DFT results

tetragonal yttrium ruthenium platinum silicide Y₂Ru₃PtSi₄ [P4̄m2] / r2SCAN meta-GGA / shear modulus of elasticity 96.0 GPa / modulus of elasticity 241 GPa / transverse contraction ratio 0.26 / mass density 7.91 g/cm^3 / bulk modulus of elasticity 165 GPa / universal elastic anisotropy index 0.15
skippenite (Bi₂TeSe₂) [R3̄m] / HSE06 hybrid DFT / theoretical Eg (direct) 1.20 eV; vs expt.: Bi2TeSe2 (alloy, R-3m): band gap = 0.25 eV (ARPES at 10-80 K)
orthorhombic ZnTeO₃ [Pnma] / r2SCAN+SOC / VB spin splitting 0.00 meV / valence-band spin-splitting coefficient α 0.00 eV Å / energy separation of the spin-split conduction bands 0.00 meV / conduction-band spin-splitting coefficient α 0.00 eV Å
HfₓZr₁₋ₓSiO₄ (x = 0.25) [I4₁/amd], random-alloy phase / HSE06 hybrid DFT / theoretical electronic band gap Eg with SOC included 6.56 eV / theoretical Eg (direct) 6.84 eV / theoretical bandgap bowing coefficient b 0.81 eV